When Ga2AlF6 in C2/m is calculated with hybrid DFT (HSE06), the computed band gap is 0.00 eV.

We ran GW (G0W0 from r2SCAN) on Sr2Ca2BiSbO in I4mm and found that its computed band gap is 1.85 eV.

When wurtzite indium phosphide in P6₃mc is calculated with DFT-PBEsol, the computed band gap is 0.64 eV. When InP (P63mc) is measured, the band gap is 1.42 eV (nanostructure, 300 K, photoluminescence).

We ran hybrid DFT (HSE06) on In₄GaP₄Sb in Imm2 (at 3 GPa) and found that its computed band gap is 1.00 eV.

When Ag₆PtF₁₂ in R3̄ is calculated with hybrid DFT (HSE06), the computed band gap is 0.00 eV.

We ran hybrid DFT (HSE06) on TaOSe in P2₁/c and found that its computed band gap is 0.62 eV.

When Li₂AgP₄O₁₂ in P1̄ is calculated with DFT (r2SCAN), the computed band gap is 1.05 eV.

When Tl₂Ag₂GeTe₄ in P2/c is calculated with r2SCAN+rVV10, the computed band gap is 0.00 eV.

When Sr₂La₂MgTi₃O₁₂ in P1 is calculated with GW (G0W0 from r2SCAN), the computed band gap is 4.13 eV.

When Zr₃PtAl₃ in Cmcm is calculated with DFT (r2SCAN), the computed band gap is 0.00 eV.

When NbPt₅Zn₂ in I4/mmm (-1% biaxial strain in the (001) plane) is calculated with MS-PBEl, the computed band gap is 0.00 eV.

When Hg3Se2Te in P31m is calculated with hybrid DFT (HSE06), the computed band gap is 0.00 eV.

We ran hybrid DFT (HSE06) on YGa₃Al₂N₆ in C222 and found that its computed band gap is 3.33 eV.

We ran hybrid DFT (HSE06) on Sr₂TeH₂ in I4/mmm (on the lattice of Ca2TeH2) and found that its computed band gap is 2.34 eV.

We ran DFT-PBEsol on Ruddlesden-Popper Sr2TiO4 in I4/mmm (+1% biaxial strain in the (001) plane) and found that its computed band gap is 1.91 eV. Experiment gives unstrained Sr2TiO4 (I4/mmm) a band gap of 3.52 eV (powder, 295 K, diffuse reflectance).

When C4Cl3CoO4Pb in R3 is calculated with DFT (r2SCAN), the computed band gap is 2.20 eV.

When Tm₂CoGe₂ in C2/m is calculated with DFT (r2SCAN) (remark: 4f levels left out), the computed band gap is 0.00 eV.

When rhombohedral aluminum carbide is calculated with hybrid DFT (HSE06), the computed band gap is 2.16 eV. As measured, it has a band gap of 2.3 eV (single crystal, optical absorption).

When MgBe₄CdTe₆ in P3 is calculated with DFT (r2SCAN), the computed band gap is 2.52 eV.

When RbAuPo in Pmma is calculated with hybrid DFT (HSE06), the computed band gap is 1.30 eV.

We ran hybrid DFT (HSE06) on Tl₃AcU₂Te₆ in C2/m and found that its computed band gap is 1.03 eV.

When SrPdCd₄ in P6̄m2 is calculated with HISS+SOC, the computed band gap is 0.00 eV.

We ran DFT (r2SCAN) on Mg₈Au₂Ge in Immm and found that its computed band gap is 0.00 eV.

We ran GW (G0W0 from PBE) on MgHgSeTe in Pmm2 and found that its computed band gap is 0.99 eV.

When CsAgO2 in Pmmm is calculated with vdW-DF-C09 (remark: doubtful: it relaxed to a cell whose proportions differ from the given one's by over 8%), the computed band gap is 0.24 eV.

When Na₂MnOsO₆ in I4/m is calculated with hybrid DFT (HSE06), the computed band gap is 0.00 eV.

We ran hybrid DFT (HSE06) on Ca₃Hg₃Sb₄ in Cm and found that its computed band gap is 0.00 eV.

When TlMnF₄ in C2/c is calculated with hybrid DFT (HSE06), the computed band gap is 3.57 eV.

When Ru₃In₂B₂ in Cmmm is calculated with hybrid DFT (HSE06), the computed band gap is 0.00 eV.

We ran hybrid DFT (HSE06) on Ba₂ScIrO₆ in Fm3̄m and found that its computed band gap is 0.65 eV.

We ran DFT (r2SCAN) on Ba₃Pd₂In₄ in C2/m and found that its computed band gap is 0.00 eV.

We ran hybrid DFT (HSE06) on W₃Se₂S₄ in P3̄m1 and found that its computed band gap is 1.31 eV.